{"compound": "Pt3NiAl4", "space_group": "R3", "system": "under biaxial strain of +1% in the (0001) plane, other dimensions fixed", "method": "PBEsol", "lowest optical-branch frequency at the BZ center (negative for an imaginary mode) [cm-1]": 92.99}
{"compound": "Ta2Mo3", "space_group": "R-3m", "experiment": "Mo0.6Ta0.4 (alloy, Im-3m): resistivity 21.2 μΩ cm (273 K, dc four-probe)", "method": "PBEsol", "lowest optical-branch frequency at the BZ center (negative for an imaginary mode) [cm-1]": 154.8, "300 K lattice-scattering resistivity in the basal plane [micro-ohm cm]": 5.224, "300 K lattice-scattering resistivity along c [micro-ohm cm]": 6.339, "λ": 0.229, "mean free path of electrons at 300 K [nm]": 18.17}
{"compound": "Ti2NBr", "space_group": "P-6m2", "system": "+1% equibiaxial strain in (0001)", "method": "PET-OMat-S (machine-learned potential)", "lowest optical-branch frequency at the BZ center (negative for an imaginary mode) [cm-1]": 168.5}
{"compound": "YLuAl2O6", "space_group": "P21/c", "method": "SevenNet-l3i5 (machine-learned potential)", "lowest optical-branch frequency at the BZ center (negative for an imaginary mode) [cm-1]": -91.88}
{"compound": "ZrMoN2", "space_group": "P-6m2", "system": "under biaxial strain of +1% in the (0001) plane, other dimensions fixed", "method": "PET-OMAD-S (machine-learned potential)", "lowest optical-branch frequency at the BZ center (negative for an imaginary mode) [cm-1]": 147.4}
{"compound": "IrO2", "space_group": "P4_2/mnm", "experiment": "resistivity 28 μΩ cm (rutile, single crystal, in the basal plane, 300 K, resistivity), resistivity 49 μΩ cm (rutile, single crystal, along c, 300 K, resistivity)", "method": "PBEsol", "lowest optical-branch frequency at the BZ center (negative for an imaginary mode) [cm-1]": 177.3, "300 K lattice-scattering resistivity in the basal plane [micro-ohm cm]": 6.947, "300 K lattice-scattering resistivity along c [micro-ohm cm]": 11.32, "λ": 0.156, "mean free path of electrons at 300 K [nm]": 16.30}
{"compound": "GaAl3N4", "space_group": "P-4m2", "system": "+3% uniaxial strain along [001], other dimensions held", "method": "PET-OMAD-S (machine-learned potential)", "lowest optical-branch frequency at the BZ center (negative for an imaginary mode) [cm-1]": 171.5}
{"compound": "hexagonal Li3P", "space_group": "P63/mmc", "system": "+2% biaxial strain in the (0001) plane, other dimensions held", "method": "PET-OMat-S (machine-learned potential)", "lowest optical-branch frequency at the BZ center (negative for an imaginary mode) [cm-1]": 114.7}
{"compound": "ordered Hg0.5Zn0.5Se", "space_group": "P3m1", "method": "PBEsol", "lowest optical-branch frequency at the BZ center (negative for an imaginary mode) [cm-1]": 28.72}
{"compound": "willemite-II Si3N4", "space_group": "I-43d", "method": "WC", "lowest optical-branch frequency at the BZ center (negative for an imaginary mode) [cm-1]": 269.6}
{"compound": "K2CdZnSb2", "space_group": "P-6m2", "method": "PET-MAD-S 1.6 (machine-learned potential)", "lowest optical-branch frequency at the BZ center (negative for an imaginary mode) [cm-1]": 39.39}
{"compound": "fluorite-type SrF2", "system": "-0.8% equibiaxial strain in (001)", "experiment": "unstrained SrF2 (Fm-3m): thermal conductivity 0.1 W/(cm K), thermal conductivity 8 W/(m K) (295 K), thermal conductivity 10.5 W/(m K) (260 K)", "method": "PET-OMat-S (machine-learned potential)", "lowest optical-branch frequency at the BZ center (negative for an imaginary mode) [cm-1]": 205.3, "average lattice thermal conductivity at 300 K [W/m·K]": 7.160, "lattice thermal conductivity perpendicular to the c axis at 300 K [W/m·K]": 6.871, "c-axis κ_lat at 300 K [W/m·K]": 7.737, "mean phonon thermal conductivity κph at 300 K, excluding phonon-isotope scattering [W/m·K]": 7.168}
{"compound": "TiWIrCu", "space_group": "P4mm", "method": "PET-OMAD-S (machine-learned potential)", "lowest optical-branch frequency at the BZ center (negative for an imaginary mode) [cm-1]": 155.3}
{"compound": "LaMo2B2", "space_group": "I4/mmm", "method": "PBEsol", "lowest optical-branch frequency at the BZ center (negative for an imaginary mode) [cm-1]": 127.1}
{"compound": "ordered Ga0.5Al0.5P", "space_group": "P-4m2", "system": "+1.5% equibiaxial strain in (001)", "method": "PBE", "lowest optical-branch frequency at the BZ center (negative for an imaginary mode) [cm-1]": 94.27}
{"compound": "NbTi3N4", "space_group": "P4/mmm", "method": "GFN1-xTB (tight binding)", "lowest optical-branch frequency at the BZ center (negative for an imaginary mode) [cm-1]": 117.8}